DFT results

compound	space group	case	expt.	theory	result
FrLi3S2	P-3m1, #164	-	-	HSE06+BSE	ground-state direct-exciton binding energy 0.926 eV; 589 nm refractive index with excitonic contributions included 2.107
C6H16B2Cl4N2	P-1	+4.5% biaxial strain in the (001) plane	-	HSE06+BSE	ground-state direct-exciton binding energy 1.798 eV; spectral position of the lowest-energy bright exciton 5.984 eV; 589 nm refractive index with excitonic contributions included 1.679
alpha-cristobalite-like carbon dioxide	-	-	CO2 (solid, Pa-3): refractive index = 1.41 (at 589 nm)	HSE06+BSE	ground-state direct-exciton binding energy 0.940 eV; spectral position of the lowest-energy bright exciton 8.078 eV; 589 nm refractive index with excitonic contributions included 1.827
BBe2HO3	R-3c, #167	-	-	HSE06+BSE	ground-state direct-exciton binding energy 1.413 eV; spectral position of the lowest-energy bright exciton 6.359 eV; 589 nm refractive index with excitonic contributions included 1.667
Hf3O8Si	Immm, #71	-	-	HSE06+BSE	ground-state direct-exciton binding energy 0.557 eV; 589 nm refractive index with excitonic contributions included 2.083
COS	R3m	at 2 GPa	COS (R3m): refractive index = 1.574 (film, at 670 nm, 50 K, two-angle laser interferometry)	G0W0+BSE	ground-state direct-exciton binding energy 3.215 eV; spectral position of the lowest-energy bright exciton 7.213 eV; 589 nm refractive index with excitonic contributions included 1.730
FK3O4Se	P-43m, #215	at the lattice parameters of K3TeO4F	-	HSE06+BSE	ground-state direct-exciton binding energy 2.892 eV; spectral position of the lowest-energy bright exciton 4.652 eV; 589 nm refractive index with excitonic contributions included 1.581
O4SeTe	Ima2, #46	(100) biaxial strain, ε = -4.5%	-	HSE06+BSE	ground-state direct-exciton binding energy 0.477 eV; spectral position of the lowest-energy bright exciton 3.518 eV; 589 nm refractive index with excitonic contributions included 2.405